Simulation summary

Rh8La2As [Amm2, orthorhombic] by r²SCAN => convex hull distance ΔE_hull 31 meV/atom, cohesion energy 5.47 eV atom⁻¹, density of states at the Fermi level 1.00 per eV per atom, bare electronic specific heat coefficient γ 26.0 mJ/(mol K²), density ρ 9.99 g/cc
Hf3CrS6 [R-3, rhombohedral] by r²SCAN => convex hull distance ΔE_hull 6 meV/atom, cohesion energy 5.65 eV atom⁻¹, density of states at the Fermi level 0.26 per eV per atom, bare electronic specific heat coefficient γ 6.2 mJ/(mol K²), density ρ 6.39 g/cc, SOC-corrected formation energy -1.615 eV atom⁻¹
Ta2V4Si3C3 [C2/c] by r²SCAN => convex hull distance ΔE_hull 63 meV/atom, cohesion energy 6.54 eV atom⁻¹, density of states at the Fermi level 0.54 per eV per atom, bare electronic specific heat coefficient γ 15.2 mJ/(mol K²), density ρ 7.96 g/cc, SOC-corrected formation energy -0.582 eV atom⁻¹
fcc elemental ruthenium (Ru) by PET-OMAD-S (machine-learned potential) => mean coefficient of linear thermal expansion at T = 300 K 7.340 ppm/°C, Gruneisen gamma at 300 K 2.466, heat capacity Cp at 300 K 23.89 J/(mol K), S at 298.15 K 30.32 J/(mol K); vs measured: Ru (P63/mmc): linear thermal expansion coefficient = 6.4 10⁻⁶/K (polycrystal, 298 K, CRC Handbook value), standard entropy = 6.839 cal/(mol K) (298.15 K); Ru (hcp, P63/mmc): heat capacity = 24.1 J/(mol K) (at 0 or 20 C, source inconsistent)
Sc2Zn6Si3 [P-62m] by r²SCAN => convex hull distance ΔE_hull 47 meV/atom, cohesion energy 3.10 eV atom⁻¹, density of states at the Fermi level 0.21 per eV per atom, bare electronic specific heat coefficient γ 5.4 mJ/(mol K²), density ρ 5.29 g/cc
Ti3IrCu2Al3 [P-62m], at 12 GPa by PBEsol+DMFT => electronic heat capacity coefficient 19.791 mJ/(mol K²)
Zr2MgO5 [Cmcm, orthorhombic] by r²SCAN => S_vib(50 K) 6.4 J/(mol K), S_vib(100 K) 29.6 J/(mol K), S_vib(200 K) 89.6 J/(mol K), S_vib(298 K) 144.0 J/(mol K), S_vib(600 K) 263.2 J/(mol K), S_vib(1000 K) 360.0 J/(mol K)
Zn3AuPd6 [P21/m, monoclinic] by r²SCAN => convex hull distance ΔE_hull 14 meV/atom, cohesion energy 3.68 eV atom⁻¹, density of states at the Fermi level 0.28 per eV per atom, bare electronic specific heat coefficient γ 6.6 mJ/(mol K²), density ρ 11.73 g/cc, SOC-corrected formation energy -0.433 eV atom⁻¹
Ga2SbBi [P-4m2, tetragonal] by r²SCAN => S at 298.15 K 164.20 J/(mol K)
Sn13Ga10Sr4 [I-43m, cubic], element: Sr by a learned potential, harmonic, at constant volume, without any electrons' part, on a structure that the potential relaxed and DFT didn't => MLIP harmonic CV(298 K) 651 J/(mol K)
Co2TiY [P4/mmm, tetragonal] by r²SCAN => convex hull distance ΔE_hull 64 meV/atom, cohesion energy 4.76 eV atom⁻¹, density of states at the Fermi level 0.46 per eV per atom, bare electronic specific heat coefficient γ 4.32 mJ/(mol K²), density ρ 6.58 g/cc
TaGa5La3O14 [P321, trigonal] by r²SCAN => convex hull distance ΔE_hull 71 meV/atom, cohesion energy 5.95 eV atom⁻¹, density of states at the Fermi level 0.15 per eV per atom, bare electronic specific heat coefficient γ 8.3 mJ/(mol K²), density ρ 6.32 g/cc, SOC-corrected formation energy -2.745 eV atom⁻¹